Simulation summary

* CrO(PO4) (Cc): DFT-HSE06 calculated VBM–CBM gap 3.2 eV
* CuAl2PSe2 (I-4m2): rMGGAC calculated VBM–CBM gap 1.3 eV
* Bi$_{2}$Se$_{2}$Te (C2/m): PBEsol0 calculated VBM–CBM gap 2.0 eV; vs measured: Bi2Se2Te (alloy, R-3m): band gap = 0.25 eV (ARPES at 10-80 K)
* KY(SeO$_{3}$)$_{2}$ (Pnma): DFT-HSE06 calculated VBM–CBM gap 5.7 eV